Computed values

Calculations on TiRhCoAl (space group P4mm) with PET-OMat-S (machine-learned potential) (remark: without LO-TO splitting) yield a highest zone-center phonon of 368 cm-1.

In the lab, NbP (non-centrosymmetric body-centred tetragonal (NbAs type), I41md) at ambient pressure shows a highest zone-centre phonon of 389.2 cm⁻¹ (single crystal, 300 K, polarized micro-Raman). With DFT-PBEsol, we obtain for NbP (space group I41md) (at 6 GPa) (remark: without LO-TO splitting) a highest zone-center phonon of 404 cm-1.

With PET-OMAD-S (machine-learned potential), we obtain for MgHg2Te3 (magnesium mercury telluride) (space group I-4m2) (remark: without LO-TO splitting) a highest zone-center phonon of 249 cm-1.

With PET-OMAD-S (machine-learned potential), we obtain for WSi3C4 (space group P3m1) (remark: without LO-TO splitting) a highest zone-center phonon of 844 cm-1.

Calculations on NaP5 (sodium phosphide) (space group P2_1/m) with r2SCAN+rVV10 (remark: without LO-TO splitting) yield a highest zone-center phonon of 513 cm-1.

With PET-MAD-S 1.6 (machine-learned potential), we obtain for NbMo2 (space group I4/mmm) (remark: without LO-TO splitting) a highest zone-center phonon of 248 cm-1.

Calculations on a nanosheet of carbon (+1% in-plane uniaxial strain perpendicular to the shortest lattice vector, other dimensions fixed) with MACE-MPA-0 (machine-learned potential) (remark: without LO-TO splitting) yield a highest zone-center phonon of 1211 cm-1.

With DFT-r2SCAN, we obtain for NbSiC2 (space group P3m1) (remark: without LO-TO splitting) a highest zone-center phonon of 725 cm-1.

With DFT-PBEsol, we obtain for rhombohedral perovskite lanthanum aluminate (at 1.5 GPa) (remark: without LO-TO splitting) a highest zone-center phonon of 764 cm-1.

Calculations on calcite-type aluminum orthoborate with DFT-PBEsol (remark: without LO-TO splitting) yield a highest zone-center phonon of 1246 cm-1.

Measurements on BaSe (Fm-3m) find a highest zone-centre phonon of 100 cm⁻¹ (infrared reflection TO mode). Calculations on rock-salt barium selenide (space group Fm-3m) with DFT-PBEsol (remark: without LO-TO splitting) yield a highest zone-center phonon of 108 cm-1.

Calculations on ZrHfNb2N4 (zirconium hafnium niobium nitride) (space group P-6m2) with PET-OMAD-S (machine-learned potential) (remark: without LO-TO splitting) yield a highest zone-center phonon of 629 cm-1.

With DFT-r2SCAN, we obtain for tolovkite (IrSbS) (space group P213) (remark: without LO-TO splitting) a highest zone-center phonon of 357 cm-1.

With MACE-MPA-0 (machine-learned potential), we obtain for MoV2 (space group Fd-3m) (remark: without LO-TO splitting) a highest zone-center phonon of 227 cm-1.

Calculations on WMoCV (space group P3m1) with DFT-PBEsol (remark: without LO-TO splitting) yield a highest zone-center phonon of 662 cm-1.

In experiments on TiO2 (anatase, I41/amd) at ambient pressure, the highest zone-centre phonon is 639 cm⁻¹ (powder, Raman). With GFN1-xTB (tight binding), we obtain for anatase (titanium dioxide) (at 4.5 GPa) (remark: without LO-TO splitting) a highest zone-center phonon of 561 cm-1.

Measurements on YPO4 (I41/amd) find a highest zone-centre phonon of 1058 cm⁻¹ (Raman). Calculations on zircon-type yttrium phosphate with PET-OMAD-S (machine-learned potential) (remark: without LO-TO splitting) yield a highest zone-center phonon of 1027 cm-1.

Measurements on unstrained Mg2Sn (antifluorite, Fm-3m) find a highest zone-centre phonon of 221 cm⁻¹ (ceramic, 300 K, Raman spectroscopy). With PET-OMat-S (machine-learned potential), we obtain for antifluorite magnesium stannide (space group Fm-3m) (+2% biaxial (001) strain at constant perpendicular cell length) (remark: without LO-TO splitting) a highest zone-center phonon of 198 cm-1.

Calculations on the Pt-Au compound PtAu (space group R-3m) with MACE-MPA-0 (machine-learned potential) (remark: without LO-TO splitting) yield a highest zone-center phonon of 151 cm-1.

Experimentally, SrF2 (fluorite, Fm-3m) at ambient pressure has a highest zone-centre phonon of 383 cm⁻¹ (300 K). With DFT-PBEsol, we obtain for fluorite-type strontium fluoride (at 3 GPa) (remark: without LO-TO splitting) a highest zone-center phonon of 301 cm-1.

Calculations on CsGeF3 (space group P21/m) with DFT-r2SCAN (remark: without LO-TO splitting) yield a highest zone-center phonon of 564 cm-1.

With DFT-PBEsol, we obtain for the Au-Ag-Li compound AuAgLi2 (space group Fm-3m) (remark: without LO-TO splitting) a highest zone-center phonon of 403 cm-1.

Calculations on the Ni-Rh-Al compound NiRhAl2 (space group P4/mmm) with DFT (LDA) (remark: without LO-TO splitting) yield a highest zone-center phonon of 421 cm-1.

Experimentally, unstrained SiC (3C (zinc blende), F-43m) has a highest zone-centre phonon of 797.5 cm⁻¹ (292 K, FTIR reflectance). Calculations on β-silicon carbide (+1.2% uniaxial deformation along [110]) with DFT-PBEsol (remark: without LO-TO splitting) yield a highest zone-center phonon of 788 cm-1.